## Ca3YZr2N6 [C2/m]
r2SCAN results
Ca 3d partial density of states at the Fermi level per eV per Ca atom: 0.14
Y 4d partial density of states at the Fermi level per eV per Y atom: 0.095
Zr 4d partial density of states at the Fermi level per eV per Zr atom: 0.061
N 2p partial density of states at the Fermi level per eV per N atom: 0.89

## Sn4Ge4Se5Te3 [Pm], sheet, 2 layers
LDA results
remark: doubtful
surface ionization potential (IP): 4.44 eV

## MoTe2 [P-6m2, no. 187], at 2 GPa
rev-vdW-DF2 results
remark: doubtful
optical constant n at 589 nm: 4.275
measured: MoTe2 (2H, P63/mmc) at ambient pressure: refractive index = 4.84 (at 1550 nm, in the basal plane, spectroscopic ellipsometry)

## La4Ti5Si4O22 [C2/m, no. 12]
HSE06 results
calculated E_gap: 0.60 eV